r²SCAN+rVV10 predicts that C11H6ClMnO4S (P-1, no. 2) has a conduction-band effective mass of 13.00 m0.
rVV10 predicts that Sn2ZrSe6 (R-3, no. 148) (-1.2% (0001) biaxial strain) has a frequency of the lowest Γ-point optical mode (negative values denote imaginary frequencies) of -32.74 cm⁻¹.
r²SCAN+rVV10 predicts that HfTiS4 (P2/m, no. 10) has a single-axis rms displacement u_rms (Hf, 0 K) of 0.035 Å, a single-axis rms displacement u_rms (Ti, 0 K) of 0.053 Å and a single-axis rms displacement u_rms (S, 0 K) of 0.049 Å.
DFT-r2SCAN gives the complex formed by a Zr vacancy and F at the O position (V(Zr)–F(O)) in HfZrO4 (HZO) (Pc, no. 7) (alloy with ordered site occupancy) (remark: the host may rearrange around F_O–v_Zr(0); F_O–v_Zr can rearrange into a lower defect) a trap level E_t − E_v (0/1-) of 0.93 eV.
DFT-r2SCAN gives Fe3GeC (C2/c, no. 15) a ΔH_f of 0.15 eV per atom.
DFT-r2SCAN predicts that Mg4HfIn5 (P4/mmm, no. 123) has a volume per atom of 22.3 Å³/atom.
PET-OMAD-S (machine-learned potential) predicts that TiVW2N4 (Amm2, no. 38) has a bulk elastic modulus of 330 GPa.
DFT-HSE06 gives YRh2NiB (P4/mmm, no. 123) a volume per atom of 13.7 Å³/atom.
DFT-r2SCAN predicts that a (100) slab of Na2Pd6P (Fm-3m, no. 225) has a surface formation energy of 1.30 J m⁻².
DFT-r2SCAN gives a neutral Zn vacancy (V(Zn)) in Zr3Zn3C (Fd-3m, no. 227) (Wyckoff 32e, x = 0.2, y = 0.2, z = 0.2, zinc-rich growth conditions) a formation energy E_f of 2.22 eV.
DFT-HSE06 predicts that a (10-10) slab of Cs3Nb2Cl9 (P6_3/mmc, no. 194) (terminated by half a plane of CsCl, with 2 Cl, CsNb, Cl, 2 Cl, Cl, CsNb, 2 Cl and CsCl beneath, from the bulk band edges) has a surface ionization energy of 4.51 eV.
CHGNet 0.3.0+D3(BJ) (machine-learned potential) gives Ag2HfWO6 (R3) a volume per atom of 13.7 Å³/atom.
DFT-PBEsol predicts that Ca3SiO (Imma) (-0.5% uniaxial strain along [010]) has a volume per atom of 20.3 Å³/atom. In experiments on unstrained Ca3SiO (Pnma), the volume is 20.98 Å³/atom (diffraction).
DFT-PBEsol predicts that Hf3Nb3Ru4Ir2 (P4/mmm, no. 123) has a frequency of the lowest Γ-point optical mode (negative values denote imaginary frequencies) of -83.85 cm⁻¹.
SevenNet-l3i5 (machine-learned potential) predicts that Ru2MoCrN4 (P-6m2, no. 187) has a bulk elastic modulus of 398 GPa.
DFT-r2SCAN predicts that SrAg6F8 (R-3, no. 148) has a bulk elastic modulus of 61 GPa.
DFT-PBEsol predicts that CrRu8 (I4/mmm) has a density of states within about 0.2 eV of the Fermi energy of 1.161 states/eV per atom.
DFT-r2SCAN predicts that Ca2Cu3Zn2 (C2/m, no. 12) has an average QTAIM charge of Ca of 1.34 e, an average QTAIM charge of Cu of -0.61 e and an average QTAIM charge of Zn of -0.43 e.
DFT-r2SCAN predicts that Mn6GeSi (Amm2, no. 38) has a magnetisation μ_0M of 0.55 T and a spin polarization P at the Fermi energy of -22 %.
r²SCAN+rVV10 predicts that PdRh2Te6 (C2/m, no. 12) has a bulk elastic modulus of 81 GPa.
DFT-r2SCAN gives BaSiTeO6 (P312, no. 149) a V_zz(Te) of 2.93 ×10²¹ V/m², a Te-site field-gradient asymmetry parameter of 0.00, a V_zz(O) of 10.1 ×10²¹ V/m², an O-site field-gradient asymmetry parameter of 0.62, an unsigned quadrupole coupling constant (QCC) of O of 6.26 MHz and a maximum oxygen nuclear quadrupole resonance (NQR) frequency of 1.76 MHz.
r²SCAN with HSE06 band edges gives Nb at the W position (Nb(W)) in YWN3 (C2/c, no. 15) (remark: further charges may be stable) a trap level E_t − E_v (3+/1-) of 0.97 eV and a trap depth E_c − E_t (3+/1-) of 2.40 eV.
DFT-r2SCAN gives LaZrFe2Ge2C (Cm, no. 8) a ρλ product along the least favorable axis of 46.5 ×10⁻¹⁶ Ω m².
DFT-r2SCAN predicts that Ta2CrCo3 (R-3m, no. 166) has a T_ord (mean field) of 620 K and a Weiss constant θ of 599 K.
DFT-r2SCAN gives TbNiGa (Pnma, no. 62) a shortest Ni–Ga bond length of 2.49 Å and a shortest Tb–Ni bond length of 2.81 Å.
DFT-r2SCAN predicts that ScNiZn2 (Cmcm, no. 63) has a ρλ product along the least favorable axis of 23.1 ×10⁻¹⁶ Ω m².
r²SCAN+rVV10 predicts that BiScO4 (P2/c) has a volume per atom of 12.5 Å³/atom.
r²SCAN+SOC gives LiTlPb2Cl6 (R3, no. 146) a VB spin splitting of 4 meV, a k-linear spin-splitting coefficient of the valence band of 0.14 eV Å, a conduction-band spin splitting of 290 meV and a conduction band spin splitting parameter α_c of 1.1 eV Å.
r²SCAN+D3(BJ) predicts that Hf3S3SeTe2 (P31m, no. 157) has a frequency of the lowest Γ-point optical mode (negative values denote imaginary frequencies) of 62.26 cm⁻¹.
DFT-r2SCAN gives Ca3AgSi3 (C2/m) an Ag 4d orbital occupancy per atom of 9.8, an occupied Ag 4d band centre relative to E_F of -5.32 eV, a Si 3p orbital occupancy per atom of 3.7 and an occupied Si 3p band centre relative to E_F of -2.40 eV.
r²SCAN+rVV10 gives C18H4Cl4N4S4 (P-1, no. 2) a C 2p orbital occupancy per atom of 2.4, an occupied C 2p band centre relative to the VBM of -6.29 eV, a H 1s orbital occupancy per atom of 0.7, an occupied H 1s band centre relative to the VBM of -7.06 eV, a N 2p orbital occupancy per atom of 3.3 and an occupied N 2p band centre relative to the VBM of -4.71 eV.
DFT-PBEsol predicts that BiCuSeO (P4/nmm, no. 129) (-1.5% (001) biaxial strain) has a calculated direct gap E_g,dir of 0.599 eV.